First-principles data

At the DFT (PBEsol) level, ordered Ga0.5Al1.5BSb3 (P3m1) shows a lowest q = 0 optical phonon frequency ν_opt (minus sign if imaginary) of 31.35 1/cm. According to r2SCAN meta-GGA, Ni2B (I4/mcm) has a Ni phonon band center of 226 1/cm and a B phonon band center of 466 1/cm. At the r2SCAN meta-GGA level, Cu9Ag (Pmmm) shows a theoretical energy gap of 0.00 eV. According to r2SCAN meta-GGA, Sr(IO3)2 (P-1) has a bulk modulus B0 of 38 GPa. At the r²SCAN+rVV10 level, hexagonal InN (0001)A on top of trigonal SnS2 (0001) shows an ideal work of separation (W_sep) of 1.22 J m-2 and a d_min (film–substrate) of 1.60 Å. At the r²SCAN + spin-orbit coupling level, Li2CeF6 (P-31m) shows a magnitude of the valence-band spin splitting of 0.00 meV, a k-linear spin-splitting coefficient of the valence band of 0.00 eV Å, a conduction band spin-splitting energy of 0.00 meV and a k-linear conduction-band spin-splitting coefficient of 0.00 eV Å. According to PET-MAD-S 1.6 (machine-learned potential), SrZnPt2Sn (I-4m2) has a bulk modulus B0 of 93 GPa. At the r²SCAN with HSE06 band edges level, Ag_Cd in Ag3BiCd2O6 (C2/m) shows a number of unpaired electrons in the 0 charge state of 1. At the HSE06 hybrid DFT level, AsTe (C2) shows a theoretical Eg^dir of 1.41 eV, a theoretical Eg^SOC of 1.08 eV and a theoretical spin-orbit-corrected direct band-gap energy of 1.26 eV. At the DFT (PBEsol) level, VPt (P4/mmm) (biaxially strained by +1% in the (001) plane) shows a lowest q = 0 optical phonon frequency ν_opt (minus sign if imaginary) of 172.3 1/cm. Experimentally, LaOI (P4/nmm) has a volume of 26.12 Å³/atom (diffraction). According to r²SCAN+rVV10, LaOI (P4/nmm) has a cell volume per atom of 26.3 Å3/atom. According to optB88-vdW, ordered Hg0.75Zn0.25S0.25Te0.25Se0.5 (Amm2) has a cell volume per atom of 29.8 Å3/atom. According to r2SCAN meta-GGA, the ordered Zr1.5Ti0.5Bi (101) surface (Immm) (top layer Zr, then Ti and, on the other side, top layer Bi, then Zr) has a mean surface energy γ of 1.48 J m-2 and a mean tensile surface stress τ (in-plane average) of 1.5 N/m. Measurements on Ge (Fd-3m) find a volume of 22.63 Å³/atom (298 K, diffraction). At the r2SCAN meta-GGA level, 4H-Ge (P63/mmc) shows a cell volume per atom of 22.9 Å3/atom. At the r2SCAN meta-GGA level, BaNi2Ge (Pmmn) shows a germanium 4p occupation number per atom of 3.6 and a mean energy of the filled germanium 4p states measured from the Fermi level of -3.39 eV. At the r²SCAN+DMFT at 600 K, paramagnetic level, Ni2O3 (Fdd2) (double counting: following, bands: r2scan, kelvin: 600) shows a largest dynamically screened local magnetic moment along a single axis in the paramagnetic phase (DMFT) of 0.94 Bohr magnetons and a largest unscreened (instantaneous) local moment along one axis within DMFT of 1.35 Bohr magnetons. At the HSE06 hybrid DFT level, Ca_Ti in anatase TiO2 (I41/amd) (remark: further charges may be stable) shows an ε(2−/2+) − Ev of 1.14 eV and an Ec − ε(2−/2+) of 2.53 eV. According to SevenNet-0+D3(BJ) (machine-learned potential), Rb3Cl2Br (P-3m1) has a lowest q = 0 optical phonon frequency ν_opt (minus sign if imaginary) of 50.88 1/cm. According to r²SCAN+rVV10 with HSE06 band edges, hexagonal La (0001) deposited on rhombohedral La4Ti3O12 (0001) (remark: this method failed a lab check: a barrier's change between two metals on one substrate) has a ΦBn of 0.34 eV and a ΦBp of 4.15 eV. According to r2SCAN meta-GGA, hilgardite-1A (Ca2B5O9Cl·H2O) (P1) has a frequency of the strongest Raman-active phonon of 3510 1/cm, a percent of the area under the Raman spectrum due to the strongest band of 24, a scattering efficiency of the strongest Raman-active phonon of 30 ×10⁻⁹ per cm per sr, a combined scattering efficiency of all Raman-active modes of 120 ×10⁻⁹ per cm per sr and a directionally averaged high-frequency permittivity of 2.74. According to the study of a defect (r²SCAN+rVV10, against HSE06's band edges), H_i in AgHg2AlSe4 (I-42m) has a formation energy of the defect with the Fermi level at mid-gap, under growth conditions that favour it of 0.94 eV. At the r2SCAN meta-GGA level, BaY2PtO5 (P4/mbm) shows a shear modulus G of 66.9 GPa, an E-modulus of 175 GPa, a Poisson ratio (ν) of 0.31, a ρ_calc of 7.78 g/cm3, an inverse volume compressibility of 149 GPa and an elastic anisotropy index Aᵁ of 0.32. According to r2SCAN meta-GGA, Ti5Si3/Ge (111) has an interface energy E_int of 0.604 J m-2. According to r2SCAN meta-GGA, BaCa2V2O8 (R-3) has a ΔE(VB1–VB2) of 0.00 eV.